Simulation summary

According to r²SCAN, GaYb₂Si₂ (#127) has an E_form of -0.62 eV atom⁻¹.

At the PBEsol level, GeC (#166) (uniaxial strain ∥ [11̄00]: +2%) (remark: without LO-TO splitting) shows a highest-frequency Γ mode without LO–TO splitting of 952 1/cm.

According to HSE06, SnAlAgSe₄ (#82) has a computed E_g^dir of 2.09 eV and a computed E_g^SOC of 1.97 eV. In the lab, SnAlAgSe4 (tetragonal) shows a band gap of 1.85 eV.

At the r²SCAN level, Tc₂SrAs₂ (#139) shows a mass density of 6.98 g/cm³, a cohesive energy per atom of 4.59 eV atom⁻¹ and a N(E_F) of 0.56 per eV per atom.

At the HSE06 level, AgRbS (#62) shows a computed E_g^dir of 3.21 eV.

At the PBE level, rhombohedral GeTe (-0.8% (0001) biaxial strain) shows a computed lowest direct bandgap of 0.779 eV.

At the HSE06 level, NbK₃O₄ (#121) shows a computed E_g^dir of 5.15 eV.

According to r²SCAN+rVV10, for one domain at 0 K, MgBaHF₃ (#36) has an abs(d_33) of 10.2 pC/N.

According to HSE06@PBE, zinc-blende ZnO (+2.4% equibiaxial strain in (001), other strain components zero) has a computed energy band gap of 2.29 eV. Measurements on unstrained ZnO (zinc blende, F-43m) find a band gap of 3.27 eV.

According to r²SCAN, Hg₂BiF₅ (#26) has a static ε_r of 15.1.

At the r²SCAN level, Pt₂MnLi₂ (#2) shows a mass density of 10.69 g/cm³ and a cohesive energy per atom of 4.10 eV atom⁻¹.

At the r²SCAN level, Zn₂CaSb₂ (#164) (-2% (0001) biaxial strain) shows a computed lowest direct bandgap of 0.418 eV. Experimentally, unstrained Zn2CaSb2 (P-3m1) has a band gap of 0.26 eV (polycrystal, thermal gap from the Seebeck maximum).

At the WC level, Zn₂CaAs₂ (#164) (at 6 GPa) shows an orientationally averaged effective hole mass (harmonic average) of 0.154 mₑ.

According to r²SCAN, EuGe2-type CaSi₂ (#164) has a mass density of 2.49 g/cm³, a signed distance to the hull of all other phases (positive above) of 20 meV per atom, a cohesive energy per atom of 4.22 eV atom⁻¹ and a N(E_F) of 0.16 per eV per atom. In experiments on CaSi2 (hexagonal, R-3m), the density is 2.456 g/cm³.

At the PBE level, zinc-blende AlP (F-43m) shows a m_e* of 0.33 mₑ.

According to r²SCAN, AgPt (#194) has a net spin moment of 0.00 Bohr magnetons per atom.